Computed values

Within PET-OMAD-S (machine-learned potential), MoB<sub>2</sub> in #194 is found to have a lowest optical phonon at the zone centre (negative if imaginary) of 179.8 cm⁻¹, a mean linear thermal expansion coefficient at 300 K of 4.799 10⁻⁶/K, a thermal expansion coefficient across the c axis at 300 K of 4.933 10⁻⁶/K, a thermal expansion coefficient along the c axis at 300 K of 4.530 10⁻⁶/K, a mean Grüneisen parameter at 300 K of 1.355 and a heat capacity at constant pressure at 300 K of 48.24 J/(mol K). In the lab, MoB2 (P6/mmm) shows a linear thermal expansion coefficient of 6.4 10⁻⁶/K (in the basal plane, 300 K, high-temperature X-ray powder diffraction). In the lab, MoB2 (phase not stated) shows a linear thermal expansion coefficient of 7.7 10⁻⁶/K and a linear thermal expansion coefficient of 10 10⁻⁶/K (along c, 300 to 900 K).
Within PET-OMAD-S (machine-learned potential), Zn<sub>2</sub>SSe in #156 is found to have a lowest optical phonon at the zone centre (negative if imaginary) of 60.74 cm⁻¹, a mean linear thermal expansion coefficient at 300 K of 6.992 10⁻⁶/K, a thermal expansion coefficient across the c axis at 300 K of 6.979 10⁻⁶/K, a thermal expansion coefficient along the c axis at 300 K of 7.018 10⁻⁶/K, a mean Grüneisen parameter at 300 K of 0.786 and a heat capacity at constant pressure at 300 K of 93.00 J/(mol K).
Within PBEsol, KYS<sub>2</sub> in #166 is found to have a lowest optical phonon at the zone centre (negative if imaginary) of 106.7 cm⁻¹, a mean linear thermal expansion coefficient at 300 K of 14.96 10⁻⁶/K, a thermal expansion coefficient across the c axis at 300 K of 11.81 10⁻⁶/K, a thermal expansion coefficient along the c axis at 300 K of 21.25 10⁻⁶/K, a mean Grüneisen parameter at 300 K of 1.357 and a heat capacity at constant pressure at 300 K of 95.08 J/(mol K).
Within PBEsol, Ga3Ni2 in P-3m1 is found to have a lowest optical phonon at the zone centre (negative if imaginary) of 128.7 cm⁻¹, a mean linear thermal expansion coefficient at 300 K of 12.60 10⁻⁶/K, a thermal expansion coefficient across the c axis at 300 K of 13.70 10⁻⁶/K, a thermal expansion coefficient along the c axis at 300 K of 10.39 10⁻⁶/K, a mean Grüneisen parameter at 300 K of 1.865 and a heat capacity at constant pressure at 300 K of 120.35 J/(mol K).
IrO<sub>2</sub> in #136 (at 3 GPa) was studied in PET-OMAD-S (machine-learned potential), where its lowest optical phonon at the zone centre (negative if imaginary) equals 156.9 cm⁻¹, its mean linear thermal expansion coefficient at 300 K equals 2.086 10⁻⁶/K, its mean Grüneisen parameter at 300 K equals 0.675, its heat capacity at constant pressure at 300 K equals 51.42 J/(mol K) and its entropy at 298.15 K equals 49.14 J/(mol K). In experiments on IrO2 (P42/mnm) at ambient pressure, the linear thermal expansion coefficient is 3.8 10⁻⁶/K (in the basal plane, 300 K) and the heat capacity is 57.3 J/(mol K) (298 K). In experiments on IrO2 (tetragonal, P42/mnm) at ambient pressure, the standard entropy is 51 J/(mol K) (298 K).
Within PBEsol, layered LiRhO<sub>2</sub> is found to have a lowest optical phonon at the zone centre (negative if imaginary) of 147.8 cm⁻¹, a mean linear thermal expansion coefficient at 300 K of 15.70 10⁻⁶/K, a thermal expansion coefficient across the c axis at 300 K of 10.34 10⁻⁶/K, a thermal expansion coefficient along the c axis at 300 K of 26.44 10⁻⁶/K, a mean Grüneisen parameter at 300 K of 1.721 and a heat capacity at constant pressure at 300 K of 79.28 J/(mol K).
cubic BaSnO<sub>3</sub> in #221 (at 5 GPa) was studied in PET-OMAD-S (machine-learned potential), where its lowest optical phonon at the zone centre (negative if imaginary) equals 132.8 cm⁻¹, its mean linear thermal expansion coefficient at 300 K equals 7.919 10⁻⁶/K, its mean Grüneisen parameter at 300 K equals 1.629, its heat capacity at constant pressure at 300 K equals 104.25 J/(mol K) and its entropy at 298.15 K equals 122.35 J/(mol K). As measured, BaSnO3 (cubic, Pm-3m) at ambient pressure has a linear thermal expansion coefficient of 9.3 10⁻⁶/K (ceramic, 273 to 593 K).
VZn<sub>3</sub> in #221 (at 8 GPa) was studied in PET-OMAD-S (machine-learned potential), where its lowest optical phonon at the zone centre (negative if imaginary) equals 175.8 cm⁻¹, its mean linear thermal expansion coefficient at 300 K equals 11.64 10⁻⁶/K, its mean Grüneisen parameter at 300 K equals 1.952, its heat capacity at constant pressure at 300 K equals 94.00 J/(mol K) and its entropy at 298.15 K equals 114.64 J/(mol K).